composition, source, cell volume
"Ba2Co9O14 (R-3m, hexagonal axes, 75 atoms per cell, 293 K, diffraction)", lab-measured, "812.8 Å³, or 10.84 Å³ per atom"
"C7H5NOS (P21, 30 atoms per cell, 165 K, diffraction)", lab-measured, "329.2 Å³, or 10.97 Å³ per atom"
"Ag2MoO4 (spinel, Fd-3m, 56 atoms per cell)", lab-measured, "794 Å³, or 14.18 Å³ per atom"
"Li7SbO6 (R3, hexagonal axes, Z = 3, diffraction)", lab-measured, "379.9 Å³, or 9.05 Å³ per atom"
"Na2Se (anti-fluorite, Fm-3m, 12 atoms per cell, 298 K)", lab-measured, "317.9 Å³, or 26.49 Å³ per atom"
"HgH4C4Br2N2 (C2/m, 26 atoms per cell, 100 K, diffraction)", lab-measured, "370.3 Å³, or 14.24 Å³ per atom"
"PbC4N6 (Pnma, 44 atoms per cell, 293 K, diffraction)", lab-measured, "646.2 Å³, or 14.69 Å³ per atom"
"MgGa2O4 (partly inverse spinel, Fd-3m, 56 atoms per cell, inversion parameter 0.33)", lab-measured, "567.7 Å³, or 10.14 Å³ per atom"
"Y2Fe14B (P42/mnm, Z = 4)", lab-measured, "923.2 Å³, or 13.58 Å³ per atom"
"KB3H12N2 (Cmcm, Z = 4, 298 K, diffraction)", lab-measured, "670.7 Å³, or 9.32 Å³ per atom"
"NiFe2O4 (inverse spinel, Fd-3m, Z = 8, quoted experimental value)", lab-measured, "579.5 Å³, or 10.35 Å³ per atom"
"BiGaTeO6 (P312, 9 atoms per cell, single crystal)", lab-measured, "111.4 Å³, or 12.38 Å³ per atom"